At the HSE06 with spin–orbit coupling level, electron transport in MgAl2GeN4 (I-42m, no. 121) shows a thermoelectric power at room temperature and a carrier density of 1e+18 cm⁻³ of -444 uV/K, a thermoelectric power at room temperature and a carrier density of 1e+19 cm⁻³ of -256 uV/K, a thermoelectric power at room temperature and a carrier density of 1e+20 cm⁻³ of -113 uV/K and a thermoelectric power at room temperature and a carrier density of 1e+21 cm⁻³ of -30 uV/K.

Experimentally, SiO2 (P3221) has a volume of 12.54 Å³/atom (diffraction). According to PBEsol, alpha-quartz silica has a volume of 12.9 Å^3/atom.

According to PBEsol, the (110) surface of Mg2Rh3In (P4/mmm, no. 123) (8.9 Å slab) has a specific surface energy of 1.69 J/m2.

According to r2SCAN, MgPt (P4/mmm, no. 123) has a bare conduction-electron plasma energy Ep of 7.43 eV, a smallest principal value of unscreened ħω_p of 6.28 eV, a position of the lowest plasmon resonance of 15.65 eV, a plasmonic figure of merit −ε′/ε″ at 633 nm of 0.84, a solar absorptance of an opaque sample of 26 % and a fraction of daylight transmitted by a 10-nm-thick film of 29 %.

According to r2SCAN with HSE06 band edges, In_Si in Ir3Si5 (P21/c, no. 14) (Wyckoff 4e, x = 0.45, y = 0.22, z = 0.31) has an acceptor ionization energy (0/−) of 0.01 eV and a (0/−) defect level below the bottom of the conduction band of 1.49 eV.

According to r2SCAN, Pt7Ga3 (C2/m, no. 12) has a formation energy from the elements of -0.52 eV atom⁻¹.

At the HSE06 level, Si_Hf–V_O in zircon-type hafnium silicate shows a total spin moment for q = +2 of 0 μ_B, a total spin moment for q = 0 of 0 μ_B, a total spin moment for q = -1 of 1 μ_B and a total spin moment for q = -2 of 0 μ_B.

At the r2SCAN level, Sn2GeSTe2 (P3m1, no. 156) (pressure: 4 GPa) shows a lowest ω_opt(Γ) (< 0 if imaginary) of 56.70 cm^-1.